Ga4BAs5 (space group I-4m2) by r2SCAN meta-GGA -> mean atomic volume 20.8 A^3/atom
GaTi<sub>2</sub>C (space group R3m, no. 160), +1% uniaxial deformation along [1-100] by HSE06 hybrid DFT -> mean atomic volume 13.6 A^3/atom
MgZnSi2As4 (space group I-4) by HSE06 hybrid DFT -> mean atomic volume 22.6 A^3/atom
InGa6Sn (space group Amm2) by r2SCAN meta-GGA -> mean atomic volume 20.6 A^3/atom
Ag<sub>2</sub>LaCa (space group P4/mmm, no. 123) by r2SCAN meta-GGA -> mean atomic volume 26.3 A^3/atom
Sb<sub>2</sub>Se<sub>3</sub> (space group C2/m, no. 12) by PET-OMat-S+D3(BJ) (machine-learned potential) -> mean atomic volume 26.5 A^3/atom [experiment: Sb2Se3 (Pnma): volume 27.09 Å³/atom (diffraction)]
TiZrGe<sub>2</sub>Se<sub>2</sub> (space group P4mm, no. 99) by PET-MAD-S 1.6 (machine-learned potential) -> mean atomic volume 18.2 A^3/atom
HfCu<sub>3</sub>LiS<sub>4</sub> (space group P-43m, no. 215) by r2SCAN meta-GGA -> mean atomic volume 19.3 A^3/atom
YBiSbInO<sub>6</sub> (space group R3, no. 146), at 2 GPa by DFT (PBEsol) -> mean atomic volume 14.7 A^3/atom
SnTi<sub>4</sub>S<sub>10</sub> (space group C2/m, no. 12) by PET-OMAD-S+D3(BJ) (machine-learned potential) -> mean atomic volume 17.8 A^3/atom
orthorhombic LaInO3 (space group Pnma) by HSE06 hybrid DFT -> mean atomic volume 14.0 A^3/atom [experiment: volume 13.97 Å³/atom (295 K, diffraction)]
HgCu<sub>2</sub>SrBa<sub>3</sub>Tl<sub>2</sub>O<sub>10</sub> (space group I4mm, no. 107) by r2SCAN meta-GGA -> mean atomic volume 16.5 A^3/atom
BeZn3Te4 (space group I-42m) by WC -> mean atomic volume 26.2 A^3/atom
VNbO<sub>3</sub>F (space group Cc, no. 9) by r2SCAN+U -> mean atomic volume 11.8 A^3/atom
SnAgAu<sub>2</sub> (space group I-4m2, no. 119) by DFT-LDA -> mean atomic volume 18.0 A^3/atom
VAgCaO<sub>4</sub> (space group P2<sub>1</sub>/m, no. 11) by r2SCAN meta-GGA -> mean atomic volume 17.4 A^3/atom [experiment: VAgCaO4 (Pnma): volume 13.83 Å³/atom (diffraction)]
LaAsO<sub>4</sub> (space group I4<sub>1</sub>/amd, no. 141) by r2SCAN meta-GGA -> mean atomic volume 15.0 A^3/atom
BaMoSe4 (space group I41/a) by r2SCAN meta-GGA -> mean atomic volume 32.5 A^3/atom
InAl2N3 (space group I-4m2), +1% biaxial strain in the (001) plane by MACE-MPA-0 (machine-learned potential) -> mean atomic volume 12.2 A^3/atom
GaNi<sub>5</sub>B<sub>2</sub> (space group Immm, no. 71) by r2SCAN meta-GGA -> mean atomic volume 10.0 A^3/atom
Ir3Pd3Ge2Si (space group P-6) by PET-OMAD-S (machine-learned potential) -> mean atomic volume 14.5 A^3/atom
perovskite ScPrO<sub>3</sub> by B3LYP -> mean atomic volume 13.4 A^3/atom [experiment: volume 13.01 Å³/atom (298 K, diffraction)]
Ni<sub>1.5</sub>Co<sub>1.5</sub>B (space group Pnma, no. 62), statistically disordered mixed crystal by r2SCAN meta-GGA -> mean atomic volume 9.3 A^3/atom
TcUC<sub>2</sub> (space group Pnma, no. 62) by DFT (PBEsol) -> mean atomic volume 11.8 A^3/atom
ThFe2Si2 (space group I4/mmm) by r2SCAN meta-GGA -> mean atomic volume 16.4 A^3/atom
Ca2NiPtGa (space group Imm2), at 3 GPa by MACE-MPA-0 (machine-learned potential) -> mean atomic volume 19.7 A^3/atom
SnInSc (space group Cmcm, no. 63) by r2SCAN meta-GGA -> mean atomic volume 23.2 A^3/atom
Zn<sub>3</sub>Ta<sub>3</sub>C (space group Fd-3m, no. 227) by r2SCAN meta-GGA -> mean atomic volume 14.2 A^3/atom
CoNdB<sub>5</sub>O<sub>10</sub> (space group P2<sub>1</sub>/c, no. 14) by r2SCAN+U -> mean atomic volume 9.2 A^3/atom [experiment: volume 9.17 Å³/atom (diffraction)]
ZnBeSeTe (space group Pmm2, no. 25), +1.5% uniaxial deformation along [001] by PET-OMat-S+D3(BJ) (machine-learned potential) -> mean atomic volume 22.2 A^3/atom
Y6Bi5Sb (space group C2/m) by r2SCAN+rVV10 -> mean atomic volume 30.9 A^3/atom
Zn<sub>2</sub>SeS (space group P-4m2, no. 115) by HSE06+D3 -> mean atomic volume 20.7 A^3/atom